{"compound": "BaYAuSe3", "space_group": "No. 63", "system": "hole carriers", "method": "r²SCAN with spin–orbit coupling", "highest power factor over relaxation time (with a coefficient of at least 100 microvolt per K, 300 K) [×10¹⁰ W/(m K² s)]": 3.3}
{"compound": "PbGe(PO4)2", "space_group": "No. 15", "method": "DFT-r2SCAN", "isochoric specific heat at 298 K [J/(g K)]": 0.416}
{"compound": "orthorhombic CsCuO(110) grown on rhombohedral Bi2GeTe4(0001)", "method": "r²SCAN+rVV10", "work of separation [J/m²]": 0.30, "shortest distance across [Å]": 3.82}
{"compound": "B-type yttria", "system": "uniaxial [100] strain of +2.25%, laterally clamped", "method": "SevenNet-0+D3(BJ) (machine-learned potential)", "energy relative to the unstrained cell [meV/atom]": 3.692, "uniaxial stress, positive in tension [GPa]": 3.726}
{"compound": "Co3Ga", "space_group": "No. 194", "method": "DFT-r2SCAN", "plasma frequency [eV]": 5.80, "rms Fermi velocity [×10⁵ m/s]": 3.50, "resistivity times mean free path [×10⁻¹⁶ Ω m²]": 7.43, "lowest plasma frequency [eV]": 5.34, "highest plasma frequency [eV]": 6.62, "resistivity times mean free path along best axis [×10⁻¹⁶ Ω m²]": 6.55}
{"compound": "Tl2Te", "space_group": "P-3m1", "method": "HSE06+D3", "volume [Å³ per atom]": 33.2, "lab value": "Tl2Te (C2/c): volume 32.68 Å³/atom (293 K, diffraction)"}
{"compound": "tungsten sulfoselenide (WSeS)", "space_group": "No. 187", "method": "r²SCAN+rVV10", "density [g/cm³]": 8.43, "energy above competing phases [meV/atom]": 14, "cohesive energy [eV/atom]": 5.46}
{"compound": "HgGeSe", "space_group": "C2/m", "method": "r²SCAN+rVV10", "interband ε2 (0.5 eV)": 0.44, "interband ε2 (0.75 eV)": 11, "interband ε2 (1 eV)": 12, "interband ε2 (1.25 eV)": 14, "interband ε2 (1.5 eV)": 13, "interband ε2 (2 eV)": 9.7}
{"compound": "orthorhombic BaTiO3(010) grown on cubic ZrO2(110)", "method": "r²SCAN+rVV10", "work of separation [J/m²]": 1.84, "shortest distance across [Å]": 1.93, "interface dipole [eV]": 0.08}
{"compound": "Sc6Ge2PSe3", "space_group": "No. 12", "method": "DFT-r2SCAN", "electrons per atom (filled shells, Sc 3d)": 1.8, "band centre from the Fermi level (filled shells, Sc 3d) [eV]": -2.83, "electrons per atom (filled shells, Ge 4s)": 1.4, "band centre from the Fermi level (filled shells, Ge 4s) [eV]": -8.53, "electrons per atom (filled shells, Ge 4p)": 3.4, "band centre from the Fermi level (filled shells, Ge 4p) [eV]": -2.00}
{"compound": "Li3Sr2US6", "space_group": "No. 12", "method": "r²SCAN shifted to the HSE06 gap", "onset of direct absorption at 1 per μm [eV]": 3.51, "theoretical onset above band gap [eV]": 0.63, "onset of direct absorption at 10 per μm [eV]": 3.74, "direct absorption at 589 nm [per μm]": 0.00, "efficiency of an ideal solar cell 0.5 μm thick by direct absorption [%]": 2.2}
{"compound": "Cu4O(PO4)2", "space_group": "No. 62", "method": "DFT-r2SCAN", "vibrational free energy (50 K) [meV/atom]": 81, "vibrational free energy (100 K) [meV/atom]": 80, "vibrational free energy (200 K) [meV/atom]": 71, "vibrational free energy (298 K) [meV/atom]": 55, "vibrational free energy (600 K) [meV/atom]": -27, "vibrational free energy (1000 K) [meV/atom]": -187}